Computed values

Q: What does DFT (r2SCAN) give for CaY3Ga2 [Pmc21]?
A: The magnetic moment per atom is 0.00 μB per atom.

Task: estimate the r²SCAN+rVV10 result for SrSn3S4 [Pm-3m].
Answer: magnetic moment per atom 0.00 μB per atom

Task: estimate the DFT (r2SCAN) result for Sc₆MgNi₂ [#71].
Answer: magnetic moment per atom 0.00 μB per atom

Q: What does DFT (r2SCAN) give for CoRhGaAl [#216]?
A: The magnetic moment per atom is 0.00 μB per atom.

Q: What does r²SCAN+U give for Lu₂NiGeO₆ [#148]?
A: The magnetic moment per atom is 0.00 μB per atom.

Q: What does DFT (r2SCAN) give for ScFe₂RuC [#123]?
A: The magnetic moment per atom is 0.00 μB per atom.

Task: estimate the B3LYP result for ilmenite nickel titanium oxide (remark: not the ground state).
Answer: magnetic moment per atom 0.40 μB per atom
As measured, it has a saturation moment per atom of 0.446 μB (in a saturating field, 1.5 K, pulsed-field magnetisation).

Q: What does r²SCAN+U+rVV10 give for Tl₃MnBr₆ [#2]?
A: The magnetic moment per atom is 0.00 μB per atom.

Task: estimate the DFT (r2SCAN) result for SrNb₂CN₂ [#194].
Answer: magnetic moment per atom 0.00 μB per atom

Q: What does DFT (r2SCAN) give for Sr3Y2Ge3O12 [Ia-3d]?
A: The magnetic moment per atom is 0.00 μB per atom.

Task: estimate the SCAN result for Ba₂CoB₂O₆ [#166] (+3.6% isotropic strain within the (0001) plane).
Answer: magnetic moment per atom 0.27 μB per atom

Q: What does r²SCAN+rVV10 give for MgTiTe [#156]?
A: The magnetic moment per atom is 0.03 μB per atom.